Computed values

| Formula | Symmetry | System | Theory | Remark | Result | expt. |
|---|---|---|---|---|---|---|
| Mg26CrO27 | I4/mmm | (001) surface | r²SCAN | - | surface energy 1.06 J/m2 | - |
| Lu2ZnZrO6 | Cmc21 | - | GGA-PBEsol | - | mean linear thermal expansion at 300 K in the full quasi-harmonic approximation by PBEsol 8.5 10⁻⁶/K; share of the positive part of the expansion at 300 K that modes with a negative Grüneisen parameter cancel, by PBEsol 0.0 % | - |
| 2H-silver indium oxide | P63/mmc | -2% (0001) biaxial strain | LDA | doubtful: the differences between the cells may be largely numerical noise or rounding | mean electron effective mass 0.29 m_e | - |
| EuSiF6 | R-3 | - | GGA-PBE | - | formation energy -3.42 eV/atom | - |
| AgBiPCl | R3m | sheet, 3 layers | PET-MAD-S 1.6+D3(BJ) (machine-learned potential) | - | cleavage energy 0.94 J/m2 | - |
| YPd2In | Fm-3m | - | GGA-PBEsol | - | calculated band gap 0.00 eV | - |
| cubic boron monophosphide | - | - | GGA-PBE | - | calculated band gap 1.24 eV | band gap 2.1 eV (indirect) |
| Rb2S | Pnma | - | r2SCAN+rVV10 | - | volume 34.1 Å³/atom | Rb2S (Fm-3m): volume 37.31 Å³/atom (diffraction) |
| ordered Zn0.25Hg0.75Te | P-43m | - | LDA | doubtful: it includes the strain energy of another functional's geometry | energy of mixing from ZnTe and HgTe in the F-43m structure 8.916 meV/atom | - |
| Y3Sc3ReTe2 | P-62m | - | GGA-PBE | - | formation energy -0.71 eV/atom | - |
| AlB2-type hafnium diboride | - | - | GGA-PBE | - | bulk modulus 253 GPa | bulk modulus 222 GPa |
| Sr2PdO3 | Immm | - | r²SCAN | - | calculated Kane energy of the transition across the least direct gap 0.00 eV; calculated height of the onset of absorption above the band gap 1.56 eV | - |